[DFT (r2SCAN)] 2H-ZnSe: magnetic moment = 0.0 μB/atom
[DFT (r2SCAN)] Ge-II: formation energy = 0.4 eV/atom
[hybrid DFT (HSE06)] SrCuCrF7 (Imma, no. 74): calculated band gap = 4.2 eV
[EAM (force field)] NiCu4 (R-3m): bulk modulus = 135 GPa
[PBEsol+DMFT at 600 K with a fixed double counting] La3Co4Ge4 (I4/mmm, no. 139), double counting: fixed, kelvin: 600: magnetic ions' share of the states at the poorer edge of the gap by DMFT, taken as 0 if there is no gap or a wide band sets it = 0.0 %
[DFT (r2SCAN)] TlAg(NO2)2 (C2/m): density = 5.29 g/cm³, energy above competing phases = 145 meV/atom, cohesive energy = 3.53 eV/atom
[DFT-LDA] rocksalt CaSe (Fm-3m, no. 225): hole mass (harmonic mean over directions) = 0.360 m_e, shear modulus (Hill average) = 37.88 GPa, Young's modulus (Hill average) = 93.21 GPa, elastic constant C11 = 133.6 GPa, elastic constant C12 = 19.58 GPa
[DFT (r2SCAN)] Pb2TiTcO6 (Pc, no. 7): magnetic moment = 0.0 μB/atom
[DFT (r2SCAN)] CuScS2 (R3m): magnetic moment = 0.0 μB/atom
[DFT (r2SCAN)] anatase TiO2 (I4_1/amd, no. 141): formation energy = -3.3 eV/atom [experimental value: formation enthalpy -935 kJ/mol (anatase, 298 K)]
[DFT (r2SCAN)] Li2PdSb (F-43m): formation energy = -0.7 eV/atom
[DFT (PBE)] NbMo3 (P4/mmm, no. 123): density of states within about 0.2 eV of the Fermi level = 0.510 states/eV per atom, mean Fermi velocity = 7.091 10⁵ m/s
[DFT (r2SCAN)] LiMg2Zn3 (P6_3/mmc, no. 194): volume = 16 Å³/atom
[r2SCAN+rVV10] KAuTe (Cmcm, no. 63): static dielectric constant = 8
[PBE0] PdP2 (C2/c): calculated smallest direct gap = 1.910 eV
[DFT (PBEsol)] GaBP2 (R3m, no. 160), uniaxial strain ε = +4.5% along [11-20]: mean transverse strain = -0.814 %
[DFT (r2SCAN)] gray tin (Sn), at a pressure of 6 GPa (remark: without LO-TO splitting): highest zone-center phonon = 216 cm-1 [experimental value: Sn (diamond cubic (alpha-Sn), Fd-3m): highest zone-centre phonon 198 cm⁻¹ (film, 300 K, Raman spectroscopy)]
[DFT (r2SCAN)] La3Th (Pm-3m, no. 221): formation energy = 0.1 eV/atom
[PBEsol+D3] Mg3STe2 (I-4m2, no. 119): elastic Debye temperature = 209.1 K
[HSE06@PBE] Bi2Te3 (R-3m, no. 166), sheet, number of layers: 2: calculated smallest direct gap = 0.864 eV [experimental value: bulk Bi2Te3 (R-3m): smallest direct gap 0.18 eV]
[DFT (PBEsol)] Pd4HgIn3 (P4/mmm): density = 11.79 g/cm³, states at Fermi level = 0.34 per eV per atom
[r2SCAN, of the electrons alone, at long wavelengths] Rb5K7Se6 (Amm2, no. 38): birefringence = 0.020, refractive index = 1.865
[DFT (PBEsol)] VWCN (P3m1): bulk modulus = 369 GPa
[LDA against the same mixture] Cs3Zn4Sb5O18 (P321), compare: mixture: energy in LDA above the mixture of its competing phases = 44 meV per atom